Calculated properties

LiTa3O8 (C2/c); r²SCAN; static dielectric constant κ: 26.7
Ba2SrCaSe4 (P2/m); r2SCAN and r2SCAN+rVV10; static dielectric constant κ: 11.6
SnGe2S6 (C2/c); r²SCAN; static dielectric constant κ: 8.9
sulvanite-type Cu3TaSe4 (P-43m); r²SCAN; static dielectric constant κ: 6.8
RbLi2H3 (I4/mmm); r²SCAN; static dielectric constant κ: 9.4
La3Y13O24 (P1); r²SCAN; static dielectric constant κ: 13.7
Ni3(BO3)2 kotoite; HSE06; static dielectric constant κ: 7.4
NaBaAgSnTe3S (P1); PBEsol (remark: doubtful); static dielectric constant κ: 15.4
CuBC4N4 (P-43m); r2SCAN+rVV10; static dielectric constant κ: 3.3
Mg3Zn5S7Se (P3m1); PBEsol; static dielectric constant κ: 8.3
HfZrGe2O8 (I-4m2), (100) plane strained biaxially by -1.5%; r²SCAN; static dielectric constant κ: 13.4
MgZn3Se3Te (Amm2), (001) plane strained biaxially by +3%, remaining dimensions unchanged; PBEsol (remark: doubtful); static dielectric constant κ: 10.8
Sc6YBiO12 (R-3); PBEsol; static dielectric constant κ: 21.0
YPSe2S2 (P-1); r2SCAN and r2SCAN+rVV10; static dielectric constant κ: 10.6
ZnCd3S4 (I-42m); r²SCAN; static dielectric constant κ: 9.1
KSnSeS2 (P1); r²SCAN; static dielectric constant κ: 11.1
Bi4O3(BO3)2 (P21/c); PBEsol; static dielectric constant κ: 34.6
MgAg2TiS4 (I-42m); r²SCAN; static dielectric constant κ: 9.7
In3AsSe2S (Pmn21); r2SCAN and r2SCAN+rVV10; static dielectric constant κ: 12.4
YAcO3 (Pnma); r²SCAN; static dielectric constant κ: 31.2
Dy3GaO6 (Cmc21); r²SCAN; static dielectric constant κ: 13.3
CaGaSbO5 (C2/c); r²SCAN; static dielectric constant κ: 11.9
MnAlF5 (Cmcm); r2SCAN+U and HSE06; static dielectric constant κ: 7.3
V2O5 (Cmcm); r2SCAN and r2SCAN+rVV10; static dielectric constant κ: 12.4 [observed: V2O5 (Pmmn): static permittivity 14]
RbDy2CuSe4 (Cmcm); r2SCAN and r2SCAN+rVV10; static dielectric constant κ: 14.2
Cs2PbCl2At2 (I4/mmm), uniaxially strained by +1% along [110]; r²SCAN; static dielectric constant κ: 11.2
YSAt (P21/m); r²SCAN; static dielectric constant κ: 8.0
InGeNbO6 (P42nm); r²SCAN; static dielectric constant κ: 22.2
Ag3(NO3)2(N3) (Cmc21); r²SCAN; static dielectric constant κ: 8.1
K2ZnP4O12 (Cc); r²SCAN; static dielectric constant κ: 7.3
9R perovskite BaSiO3, -4.5% strain along the [1-100] axis, no transverse cell relaxation; PBEsol; static dielectric constant κ: 15.2 [observed: unstrained BaSiO3 (P212121): static permittivity 11.1 (polycrystal, 92.4% dense, Hakki-Coleman resonator)]
α-EuB2O4; r2SCAN and HSE06; static dielectric constant κ: 7.3